Computed values

Experimentally, C (diamond, Fd-3m) has a shear modulus of 535.7 GPa (298 K, isotropic average) and a Young's modulus of 1000 GPa. 4H diamond (C) [P63/mmc] was studied in PET-OMAD-S (machine-learned potential), where its arithmetic mean of the Voigt and Reuss shear moduli equals 483.7 GPa, its E_Hill equals 1053 GPa, its C11 equals 1102 GPa, its C12 equals 128.0 GPa, its C13 equals 42.03 GPa and its C33 equals 1212 GPa.
Within PET-OMAD-S (machine-learned potential), IrCuAl [F-43m, no. 216] is found to have an arithmetic mean of the Voigt and Reuss shear moduli of 14.25 GPa, an E_Hill of 41.60 GPa, a C11 of 184.6 GPa, a C12 of 163.5 GPa, a C44 of 17.45 GPa and a VRH Poisson's ratio of 0.459.
Within PBEsol, BaMg2P2 [P-3m1, no. 164] is found to have an arithmetic mean of the Voigt and Reuss shear moduli of 39.50 GPa, an E_Hill of 95.60 GPa, a C11 of 103.2 GPa, a C12 of 31.03 GPa and a C13 of 30.34 GPa.
Within PET-OMAD-S (machine-learned potential), calcium cyanamide [C2/m, no. 12] is found to have an arithmetic mean of the Voigt and Reuss shear moduli of 16.01 GPa, an E_Hill of 44.66 GPa, a VRH Poisson's ratio of 0.395, a longitudinal sound speed in the polycrystalline material of 6.294 km/s, a polycrystalline transverse sound velocity of 2.620 km/s and a Debye temperature Θ_D from the average sound velocity of 363.9 K.
Within PET-OMAD-S (machine-learned potential), ZrNb2B6 [R-3m, no. 166] is found to have an arithmetic mean of the Voigt and Reuss shear moduli of 195.4 GPa, an E_Hill of 465.9 GPa, a maximum zone-centre vibrational frequency of the computational cell of 787.4 cm-1, a formation energy referenced to the P6/mmm phases of ZrB2 and NbB2 of -10.63 meV/atom, a VRH Poisson's ratio of 0.192 and a longitudinal sound speed in the polycrystalline material of 8.736 km/s.
As measured, BN (F-43m) has a shear modulus of 410 GPa (zincblende, ceramic, resonance ultrasound spectroscopy with micromechanics correction), a Young's modulus of 850 GPa (cubic, ceramic, 298 K), a C11 of 820 GPa, a C12 of 190 GPa (cubic, 298 K) and a C44 of 480 GPa (cubic). BN [F-43m] was studied in PET-OMAD-S (machine-learned potential), where its arithmetic mean of the Voigt and Reuss shear moduli equals 336.8 GPa, its E_Hill equals 771.9 GPa, its C11 equals 707.2 GPa, its C12 equals 191.6 GPa, its C44 equals 402.9 GPa and its maximum zone-centre vibrational frequency of the computational cell equals 1042 cm-1.
Heusler YCu2In was studied in PET-OMAD-S (machine-learned potential), where its arithmetic mean of the Voigt and Reuss shear moduli equals 36.76 GPa, its E_Hill equals 97.12 GPa, its C11 equals 128.1 GPa, its C12 equals 71.53 GPa, its C44 equals 43.81 GPa and its VRH Poisson's ratio equals 0.321.
Hf4Si3GeS4 [I-42m] was studied in PBEsol, where its arithmetic mean of the Voigt and Reuss shear moduli equals 100.2 GPa, its E_Hill equals 244.8 GPa, its maximum zone-centre vibrational frequency of the computational cell equals 404.7 cm-1, its formation energy referenced to the P4/nmm phases of HfSiS and HfGeS equals 2.185 meV/atom, its VRH Poisson's ratio equals 0.222 and its longitudinal sound speed in the polycrystalline material equals 5.752 km/s.
Heusler TiNi2Ga was studied in PET-OMAD-S (machine-learned potential), where its arithmetic mean of the Voigt and Reuss shear moduli equals 50.27 GPa, its E_Hill equals 137.2 GPa, its C11 equals 194.4 GPa, its C12 equals 156.9 GPa, its C44 equals 94.88 GPa and its VRH Poisson's ratio equals 0.365.
Experimentally, GeO2 (amorphous, vitreous) has a Young's modulus of 43.3 GPa (298 K). Experimentally, GeO2 (rutile, P42/mnm) has a shear modulus of 150.9 GPa (293 K, Hill average of single-crystal elastic constants, ultrasonic pulse). Within PBEsol, beta-cristobalite-type GeO2 [I-42d] is found to have an arithmetic mean of the Voigt and Reuss shear moduli of 17.00 GPa, an E_Hill of 42.03 GPa, a C11 of 59.69 GPa, a C12 of -6.36 GPa and a C13 of 22.43 GPa.
Within PBEsol, ordered Sn0.25Si0.75 [P3m1, no. 156] ((0001) plane strained biaxially by +2%) is found to have an arithmetic mean of the Voigt and Reuss shear moduli of 40.81 GPa, an E_Hill of 100.8 GPa, a C11 of 116.1 GPa, a C12 of 38.51 GPa, a C13 of 26.40 GPa and a C33 of 157.9 GPa.
Measurements on SiC (phase not stated) at ambient pressure find a shear modulus of 174 GPa (ceramic, reaction bonded, density 3210 kg/m3) and a Young's modulus of 450 GPa (approximate). Within PBEsol, 2H-SiC [P63mc] (at 6 GPa) is found to have an arithmetic mean of the Voigt and Reuss shear moduli of 188.6 GPa, an E_Hill of 450.6 GPa, a C11 of 534.8 GPa, a C12 of 132.7 GPa and a C13 of 74.46 GPa.